{"compound": "orthorhombic Nb₂MnFe₂Al", "space_group": "Cmcm", "method": "r²SCAN", "computed band gap [eV]": 0.0}
{"compound": "tetragonal Li₂CaGeSe₄", "space_group": "I4̄2m", "system": "on the lattice of Li2PbGeSe4", "method": "r²SCAN", "computed band gap [eV]": 1.6}
{"compound": "rhombohedral LaFeO3", "space_group": "R-3c", "method": "r²SCAN+U", "computed band gap [eV]": 2.8}
{"compound": "Ti2SiF2", "space_group": "P-3m1", "method": "LDA", "computed band gap [eV]": 0.0}
{"compound": "triclinic ordered AuAsSe₀.₂₅S₀.₇₅", "space_group": "P1", "method": "HSE06+D3", "computed band gap [eV]": 0.9}
{"compound": "monoclinic Y₃ONSe₂", "space_group": "C2/m", "method": "HSE06", "computed band gap [eV]": 3.0}
{"compound": "orthorhombic RbNa₂AuO₂ (100) surface", "space_group": "Pnnm", "system": "11.2 Å film", "method": "r²SCAN+SOC", "computed band gap [eV]": 1.6}
{"compound": "double perovskite Sr₂CaTeO₆", "method": "DD-r²SCANH with spin-orbit coupling", "computed band gap [eV]": 7.0, "experimental value": "band gap = 3.75 eV (monoclinic double perovskite, ceramic, UV-vis diffuse reflectance)"}